Calculated properties

With r²SCAN, we obtain for monoclinic Ti4CO4 [C2/m, no. 12] a formation energy of -2.7 eV/atom. Experiment gives USi2 (I41/amd) a formation enthalpy of -131 kJ/mol (direct-reaction calorimetry). With HSE, we obtain for tetragonal USi2 [I41/amd, no. 141] a formation energy of -0.6 eV/atom. With r²SCAN, we obtain for tetragonal La2YCoSn [P4/mmm, no. 123] a formation energy of -0.4 eV/atom. Calculations on monoclinic GaAl2N2P [P21, no. 4] with r²SCAN yield a formation energy of -1.0 eV/atom. Calculations on tetragonal La2SnGe2 [P4/mbm, no. 127] with revTPSS (remark: doubtful: it includes the strain energy of another functional's geometry) yield a formation energy of -0.9 eV/atom. With r²SCAN, we obtain for monoclinic BaPd6O12 [C2/m, no. 12] a formation energy of -0.8 eV/atom. With r²SCAN, we obtain for rhombohedral PdPt3As5P3 [R3, no. 146] a formation energy of -0.6 eV/atom. With r²SCAN, we obtain for beta-HgB4O7 a formation energy of -2.2 eV/atom. Calculations on orthorhombic BaCaZnBi2 [Cmc21, no. 36] with r2SCAN+rVV10 yield a formation energy of -0.9 eV/atom. With r2SCAN+rVV10, we obtain for CoSbTe2 [Immm] a formation energy of 0.0 eV/atom. In experiments on LaFeO3 (Pnma), the formation enthalpy is -1374 kJ/mol (298 K). With r²SCAN, we obtain for tetragonal LaFeO3 [P4/mbm, no. 127] a formation energy of -2.7 eV/atom. Calculations on tetragonal SrPdBr4 [I-4m2, no. 119] with r2SCAN+rVV10 yield a formation energy of -1.3 eV/atom.